{"compound": "TiCl2F2", "space_group": "C2/m, #12", "method": "a learned potential, harmonic, at constant volume, on a structure that the potential relaxed and DFT didn't", "MLIP harmonic C_V(298 K) [J/(mol K)]": 105.5}
{"compound": "Y13Rh4Sb9Te4", "space_group": "R3, #146", "method": "a learned potential, harmonic, at constant volume, on a structure that the potential relaxed and DFT didn't", "MLIP harmonic C_V(298 K) [J/(mol K)]": 723}
{"compound": "intermetallic Pd2CuGa", "space_group": "I4/mmm, #139", "method": "a learned potential, harmonic, at constant volume, on a structure that the potential relaxed and DFT didn't", "MLIP harmonic C_V(298 K) [J/(mol K)]": 94.8}
{"compound": "U3O6F", "space_group": "C2/m, #12", "method": "PET-OMat, harmonic, at constant volume, on a structure that the potential relaxed and DFT didn't", "MLIP harmonic C_V(298 K) [J/(mol K)]": 211}
{"compound": "scandium ruthenium silicide (ScRu2Si2)", "space_group": "I4/mmm, #139", "system": "element: Sc", "method": "a learned potential, harmonic, at constant volume, on a structure that the potential relaxed and DFT didn't", "MLIP harmonic C_V(298 K) [J/(mol K)]": 108.0}
{"compound": "PtSeS", "space_group": "R3m, #160", "method": "a learned potential, harmonic, at constant volume, on a structure that the potential relaxed and DFT didn't", "MLIP harmonic C_V(298 K) [J/(mol K)]": 67.8}
{"compound": "sodium tetrafluoroaurate(III) (NaAuF4)", "space_group": "I4/mcm, #140", "system": "element: Na", "method": "a learned potential, harmonic, at constant volume, on a structure that the potential relaxed and DFT didn't", "MLIP harmonic C_V(298 K) [J/(mol K)]": 126.0}
{"compound": "cadmium pyrovanadate (Cd2V2O7)", "space_group": "P-31m, #162", "lab value": "Cd2V2O7 (C2/m): heat capacity 223 J/(mol K) (320 K, differential scanning calorimetry)", "method": "a learned potential, harmonic, at constant volume, on a structure that the potential relaxed and DFT didn't", "MLIP harmonic C_V(298 K) [J/(mol K)]": 208}
{"compound": "Cs3GeI3Br2", "space_group": "Amm2, #38", "method": "a learned potential, harmonic, at constant volume, on a structure that the potential relaxed and DFT didn't", "MLIP harmonic C_V(298 K) [J/(mol K)]": 221.4}
{"compound": "lanthanum ruthenium germanide (LaRu2Ge2)", "space_group": "I4/mmm, #139", "system": "element: Ge", "method": "a learned potential, harmonic, at constant volume, on a structure that the potential relaxed and DFT didn't", "MLIP harmonic C_V(298 K) [J/(mol K)]": 116.5}
{"compound": "YBC", "space_group": "C2/m, #12", "method": "a learned potential, harmonic, at constant volume, on a structure that the potential relaxed and DFT didn't", "MLIP harmonic C_V(298 K) [J/(mol K)]": 52.8}
{"compound": "dilithium tetrafluoroberyllate (Li2BeF4)", "space_group": "Cmcm, #63", "lab value": "Li2BeF4 (R-3): heat capacity 32.33 cal/(mol K) (298 K)", "method": "a learned potential, harmonic, at constant volume, on a structure that the potential relaxed and DFT didn't", "MLIP harmonic C_V(298 K) [J/(mol K)]": 129.5}
{"compound": "potassium lithium cadmium sulfide (KLiCdS2)", "space_group": "R3m, #160", "method": "a learned potential, harmonic, at constant volume, on a structure that the potential relaxed and DFT didn't", "MLIP harmonic C_V(298 K) [J/(mol K)]": 114.0}
{"compound": "Ba2PdBiS", "space_group": "P63/mmc", "method": "a learned potential, harmonic, at constant volume, on a structure that the potential relaxed and DFT didn't", "MLIP harmonic C_V(298 K) [J/(mol K)]": 121.5}
{"compound": "cadmium gallium aluminum sulfide (CdGaAlS4)", "space_group": "I-4, #82", "method": "a learned potential, harmonic, at constant volume, on a structure that the potential relaxed and DFT didn't", "MLIP harmonic C_V(298 K) [J/(mol K)]": 151.9}
{"compound": "potassium nickel beryllium arsenide (KNi4Be2As2)", "space_group": "P4/mmm, #123", "method": "PET-MAD, harmonic, at constant volume, on a structure that the potential relaxed and DFT didn't", "MLIP harmonic C_V(298 K) [J/(mol K)]": 196.2}